Calculated properties

[r²SCAN] YScPt4Al2 in P-6m2 (remark: metallic, and in good metals electrons carry most of the heat): electronic thermal conductivity by Wiedemann Franz at 300 K = 39 W/(m K), bulk over shear modulus = 2.86, longitudinal sound speed = 4.39 km/s, transverse sound speed = 2.15 km/s, mean sound speed = 2.41 km/s, Debye temperature = 275 K, minimum lattice thermal conductivity = 0.71 W/(m K)
[r2SCAN+rVV10] tetragonal MgF₂(100)/cubic RuAl(100) interface (remark: an idealized interface; this method failed its lab check): inverse interface capacitance with frozen ions = 0.9 m²/F, added equivalent oxide thickness with frozen ions = 0.3 Å
[r2SCAN+rVV10] AsBr₄K in C2/c: electron mass (at 3° from c) = 1.2 m_e, electron mass (along b) = 1.4 m_e, electron mass (at 3° from the normal to the bc plane) = 2.2 m_e
[r²SCAN] AgCu₆ in Immm: resistivity times mean free path along worst axis = 7.94 ×10⁻¹⁶ Ω m²
[r²SCAN] BaMgSrZn in F4̄3m: mean Bader basin volume (Ba) = 33.4 Å³, mean Bader basin volume (Sr) = 25.1 Å³, mean Bader basin volume (Mg) = 41.3 Å³, mean Bader basin volume (Zn) = 42.1 Å³
[r2SCAN + SOC] O₆TiY₂Zn in P2₁/c, holes: highest power factor over relaxation time (300 K) = 33 ×10¹⁰ W/(m K² s), highest power factor over relaxation time (600 K) = 41 ×10¹⁰ W/(m K² s), highest power factor over relaxation time (900 K) = 43 ×10¹⁰ W/(m K² s)
[r²SCAN] FeMnO₆Sr₂ in Fm3̄m: mean spins with what they induce (Mn) = 3.25 μB, mean spins with what they induce (Fe) = 3.77 μB
[LDA] CsRb2ReO4 in P-421m: volume = 20.3 Å³ per atom
[r2SCAN + SOC] In₂SeTe₂ in I4₁md, holes: highest power factor over relaxation time (300 K) = 13 ×10¹⁰ W/(m K² s), highest power factor over relaxation time (600 K) = 35 ×10¹⁰ W/(m K² s), highest power factor over relaxation time (900 K) = 51 ×10¹⁰ W/(m K² s)
[GGA-PBEsol] GePdNi2Si2 in P4mm: resistivity times mean free path, ρλ (in the basal plane) = 9.376 10⁻¹⁶ Ω m², resistivity times mean free path, ρλ (along c) = 12.95 10⁻¹⁶ Ω m², Poisson's ratio (Hill average) = 0.398, longitudinal speed of sound in a polycrystal = 5.253 km/s, transverse speed of sound in a polycrystal = 2.164 km/s, elastic Debye temperature = 308.2 K
[r²SCAN] AlAsGaIn₂Sb₃ in Cm: computed band gap = 0.38 eV
[r2SCAN+U] Cs₄KO₁₂Pu₃ in I4/m: formation energy = -2.42 eV per atom
[evGW0@r2SCAN] CdIn₂O₆Si in R3, uniaxial strain ε = +1.5% along [0001]: computed smallest direct gap = 2.912 eV
[r2SCAN+U] Bi2NiO6 in P42/mnm: electron mass (in the ab plane) = 0.54 m_e, electron mass (along c) = 0.34 m_e
[r²SCAN] PtSn2 in Pnnm: field gradient Vzz (Sn) = -15.1 ×10²¹ V/m², field gradient's asymmetry (Sn) = 0.12
[r²SCAN] iron trigallide in P4₂/mnm (remark: without LO-TO splitting): highest zone-center phonon frequency = 346 cm⁻¹ [measured: highest zone-centre phonon 332.5 cm⁻¹ (tetragonal, single crystal, 300 K, infrared reflectance)]